hybrid DFT (HSE06) run on CuAu₃Ga₂Al₂Te₈ [P2/m] finished: calculated band gap = 1.3 eV
TM run on Rb₂LiRhBr₆ [P-3m1], (10-10) face, 6.3 Å thick film finished: calculated band gap = 1.8 eV
hybrid DFT (HSE06) run on Bi₄Se₃O₄ [Amm2], (010) biaxial strain, ε = -3.6% finished: calculated band gap = 0.9 eV
hybrid DFT (HSE06) run on KScTeSe [R3m] finished: calculated band gap = 1.6 eV
WC run on CoPt2Si3 [P21/m] finished: calculated band gap = 0.0 eV
hybrid DFT (HSE06) run on Cd4MgSeTe4 [P1] finished: calculated band gap = 1.7 eV
r²SCANh run on Sr3Lu2O5Te [P4/mmm] finished: calculated band gap = 3.2 eV
hybrid DFT (HSE06) run on ScAlPAs [R3m], under biaxial strain of +1% in the (11-20) plane, other dimensions fixed finished: calculated band gap = 1.5 eV
DD-r²SCANH run on Zr₃TiO₈ [P-43m], (001) biaxial strain, ε = -1.2% finished: calculated band gap = 5.6 eV
DFT-PBEsol run on Sr3P2 [P-3m1], (10-10) surface, 8.8 Å film finished: calculated band gap = 0.0 eV
HSE06+D3(BJ) run on Bi3S3O2 [I4/mmm], +2.4% biaxial strain in the (001) plane finished: calculated band gap = 0.7 eV
hybrid DFT (HSE06) run on BaCu₂GeSe₄ [I222], (001) biaxial strain, ε = +0.75% finished: calculated band gap = 1.3 eV [observed: unstrained BaCu2GeSe4 (trigonal, P31): band gap 1.88 eV (single crystal)]
r²SCAN+rVV10 run on C₂₆H₂₆F₆N₈O₆Si [P-1] finished: calculated band gap = 2.2 eV
hybrid DFT (HSE06) run on Na8OI3Br3 [R-3m] finished: calculated band gap = 3.9 eV
DFT (LDA) run on TaCo [Pm-3m], (001) biaxial strain, ε = -2% (remark: not the ground state) finished: calculated band gap = 0.0 eV
DFT (r2SCAN) run on Sr₂MoO₅ [P2₁2₁2₁] finished: calculated band gap = 3.3 eV
hybrid DFT (HSE06) run on Fr₂GeS₃ [C2/m] finished: calculated band gap = 3.5 eV
hybrid DFT (HSE06) run on antiperovskite Ca₃SnO [Pm-3m] finished: calculated band gap = 0.4 eV
hybrid DFT (HSE06) run on Cs3Cu3As2 [R-3m] finished: calculated band gap = 2.0 eV
hybrid DFT (HSE06) run on Ag₂MgSiS₄ [Pc] finished: calculated band gap = 3.1 eV
hybrid DFT (HSE06) run on ZnIn₂TeSe₃ [P1] finished: calculated band gap = 1.7 eV
hybrid DFT (HSE06) run on CsRb₂V₃F₁₂ [P-1] finished: calculated band gap = 3.3 eV
SCAN run on CHI₃ [P6₃], pressure: 3 GPa finished: calculated band gap = 2.1 eV
HISS+SOC run on Ge₃S₂I₂ [C2/m] finished: calculated band gap = 1.5 eV
hybrid DFT (HSE06) run on CuNiCoS₄ [Imma] finished: calculated band gap = 0.0 eV
hybrid DFT (HSE06) run on La7Cu16InO32 [P2] finished: calculated band gap = 2.1 eV
DFT (r2SCAN) run on PtCuAu [I4mm] finished: calculated band gap = 0.0 eV
DFT (r2SCAN) run on PbCl2-type ThS2 [Pnma] finished: calculated band gap = 1.4 eV
HSE06, corrected for spin-orbit coupling run on Pb7Bi4Se13 [C2/m] finished: calculated band gap = 0.4 eV [observed: band gap 0.29 eV (monoclinic)]
hybrid DFT (HSE06) run on Rb₂ZrCl₄Br₂ [I4/m] finished: calculated band gap = 4.6 eV [observed: Rb2ZrCl4Br2 (alloy, Fm-3m): optical gap 3.78 eV (optical band gap)]
hybrid DFT (HSE06) run on KCoSbF₆ [P3] finished: calculated band gap = 4.8 eV
hybrid DFT (HSE06) run on Ca₇Mg₂N₆ [C2/m] finished: calculated band gap = 2.1 eV